First-principles data

With r2SCAN linear response, we obtain for the potassium copper iron chloride K2CuFeCl6 (#128) (transition: Néel) a Weiss temperature from linear-response exchange parameters of -177 K.
With DFT-PBE, we obtain for zincblende AlAs a longitudinal wave velocity of the polycrystalline aggregate of 5.791 km/s, a polycrystalline transverse sound velocity of 3.332 km/s and a Debye temperature ΘD from the average sound velocity of 384.3 K. When AlAs (F-43m) is measured, the longitudinal speed of sound is 5.7 km/s (approximate, derived from GaAs/AlAs superlattice line frequencies with elastic model, along growth axis, Raman folded acoustic phonons) and the Debye temperature is 417 K (sphalerite).
Calculations on the rhodium iridium boride Rh6IrB3 (#36) with DFT-r2SCAN yield an average volume per atom of 11.7 Å^3/atom.
Calculations on a (110) film of silver gallium sulfide AgGaS2 (about 8 Å thick (on the ordered crystal's own axes), with Se for the outermost S) with DFT-PBE yield an avg. NN distance rNN of 2.370 Å, a z_max − z_min of the atomic positions of 7.512 Å and a first-neighbor distance from a substitutional site to the film's host atoms of 2.318 Å.
With DFT-PBEsol, we obtain for CdGeO3 ilmenite (R-3) a lowest optical phonon frequency at Γ (imaginary shown as negative) of 109.4 cm^-1, an average lattice thermal conductivity at 300 K of 7.768 W m⁻¹ K⁻¹, a κL (⊥ c, 300 K) of 8.327 W m⁻¹ K⁻¹, a c-axis lattice thermal conductivity at 300 K of 6.648 W m⁻¹ K⁻¹ and an average lattice thermal conductivity of the isotopically pure crystal at 300 K of 7.888 W m⁻¹ K⁻¹.
Calculations on 3C-SiC (+3% uniaxial strain along [111]) with DFT-r2SCAN yield an average volume per atom of 10.7 Å^3/atom. In experiments on unstrained SiC (F-43m), the volume is 10.35 Å³/atom (diffraction).
With DFT-PBE, we obtain for the chromium vanadium oxide CrVO4 (#109) a mass density of 4.67 g/cm³, a cohesive energy (E_coh) of 5.81 eV/atom and a density of states at the Fermi level of 0.20 per eV per atom.
Calculations on the sodium nickel indium fluoride NaNiInF6 (#150) with r2SCAN+U (remark: the magnetic order is undecided) yield a net spin moment of 0.22 μB per atom.
Calculations on Lu2CI2 (#115) with r2SCAN+rVV10 yield a net spin moment of 0.00 μB per atom.
With DFT-PBEsol, we obtain for a sheet of MgH2O2 a computed minimum direct band gap of 3.273 eV.
With PET-OMAD-S (machine-learned potential), we obtain for ordered BeTe0.5S0.5 (#115) an average lattice thermal conductivity at 300 K of 54.25 W m⁻¹ K⁻¹, a κL (⊥ c, 300 K) of 62.19 W m⁻¹ K⁻¹, a c-axis lattice thermal conductivity at 300 K of 38.39 W m⁻¹ K⁻¹ and an average lattice thermal conductivity of the isotopically pure crystal at 300 K of 66.87 W m⁻¹ K⁻¹.
Calculations on the lithium gadolinium tungsten boride LiGdW2B6 (#6) with DFT-r2SCAN yield a mass density of 8.98 g/cm³, a cohesive energy (E_coh) of 6.28 eV/atom and a density of states at the Fermi level of 0.19 per eV per atom.
Calculations on vacancy-ordered double perovskite Cs2SnCl6 (Fm-3m) (+1% biaxial strain in the (001) plane) with AM05 (remark: doubtful) yield a directionally averaged hole effective mass (harmonic mean) of 2.177 mₑ.
With a learned potential, on a structure that the potential relaxed and DFT didn't, we obtain for Na4GeO4 (#2) a V_MLIP (MLIP-relaxed geometry, not DFT-relaxed) of 13.35 Å^3/atom, an energy of formation ΔEf from a machine-learned interatomic potential at the geometry optimized with that potential rather than DFT of -1.979 eV/atom and a MLP-predicted formation energy with respect to competing phases for a structure relaxed by the MLP only, without DFT of -123 meV atom⁻¹.
With DFT-r2SCAN, we obtain for Ni6Fe3Si3O16 (#8) an E_form of -1.87 eV/atom.
With PBEsol+D3, we obtain for ordered Ga0.5Al0.5N (#123) (+1.2% biaxial strain in the (001) plane) an average volume per atom of 9.0 Å^3/atom.
With DFT-PBE, we obtain for La4BC4N (#6) a net spin moment of 0.00 μB per atom.
With r2SCAN+rVV10, from the Fermi surface, we obtain for the potassium barium platinum antimonide KBa2Pt3Sb3 (#193) an average plasma frequency of 3.39 eV.
With EAM (force field), we obtain for Ag (Fm-3m) (+3% shear strain between [110] and [001]) an energy relative to the unstrained structure of 2.732 meV atom⁻¹ and a shear stress τ of 1.706 GPa.
Calculations on a neutral Sn vacancy defect (v(Sn)) (site 3 of 4) in ordered Si0.5Sn0.5 (#1) (32-atom cell, Si-rich) with DFT (LDA) yield a defect formation enthalpy ΔHf of 1.25 eV.
With self-consistent phonons (a learned potential corrected by PBEsol, on DFT's structure as the potential relaxed it when warm), we obtain for Sm4O4Se3 (#38) a vibrational Helmholtz free energy F_vib at T = 300 K from SCPH calculations with a PBEsol-corrected interatomic potential of -3.0 meV atom⁻¹, a V_atom (300 K, SCPH, PBEsol-corrected machine-learned force field) of 18.87 Å^3/atom and a degree of anharmonicity at 300 K from SCPH with a PBEsol-corrected machine-learning potential of 0.21. Experiment gives Sm4O4Se3 (Amm2) a volume of 19.02 Å³/atom (293 K, diffraction).
With DFT-r2SCAN, we obtain for Th3Pd5 intermetallic (#189) a mass density of 11.65 g/cm³, an energy relative to competing phases of -9 meV atom⁻¹, a cohesive energy (E_coh) of 5.68 eV/atom and a density of states at the Fermi level of 0.54 per eV per atom.
With GFN1-xTB (tight binding), we obtain for diamond cubic Sn (+1.5% biaxial strain in the (001) plane) (remark: without LO-TO splitting) a maximum zone-center phonon frequency (no LO-TO splitting) of 212 cm^-1. In the lab, Sn (alpha-Sn, diamond structure, Fd-3m) shows a highest zone-centre phonon of 197 cm⁻¹ (film, Raman spectroscopy).
Calculations on the silver scandium selenide AgScSe2 (#166) with DFT-HSE06 yield a computed band-gap energy of 1.88 eV.
With DFT-r2SCAN, we obtain for GeTc2O6 (#136) a mass density of 6.43 g/cm³, an energy relative to competing phases of 10 meV atom⁻¹ and a cohesive energy (E_coh) of 5.42 eV/atom.
Calculations on CsCdSb2 (I4/mmm) with the learned potential PET-MAD, at its own relaxed structure and not DFT's yield a MLIP-relaxed volume of 37.11 Å^3/atom, a ML-potential energy of formation for structures optimised with the same potential of -0.337 eV/atom and an energy relative to competing phases from a machine-learning potential at its own optimized geometries of 75 meV atom⁻¹.
Calculations on the rubidium silver arsenide Rb2AgAs (#63) with mBJ yield a computed minimum direct gap minus fundamental gap with the modified Becke–Johnson potential of 0.00 eV.
With DFT-HSE06, we obtain for the thallium niobium oxide Tl3NbO4 (#44) a computed band-gap energy of 3.57 eV.
Calculations on CsCl-type RhAl with DFT-r2SCAN yield an electrical resistivity at 300 K of 4.2 μΩ-cm.
Calculations on VTaCO (#187) (on the lattice of VTaCN) with DFT-PBEsol yield a density of electronic states g(E) within roughly 0.2 eV on either side of the Fermi level of 0.658 states/eV per atom, a mean Fermi velocity ⟨vF⟩ of 3.142 10⁵ m/s and a maximum site-projected spin moment of 0.000 Bohr magnetons.
With RPBE, we obtain for the (100) surface of NbRhSb (Pnma) an adsorption energy of atomic hydrogen at the GGA-RPBE level of -0.25 eV, an energy of adsorption of CH3 (GGA-RPBE) of 0.83 eV and a DFT-RPBE adsorption energy of atomic hydrogen minus that of CH3 of -1.07 eV.
With PBE0, we obtain for ScAl(OH)6 (#148) an average volume per atom of 7.8 Å^3/atom.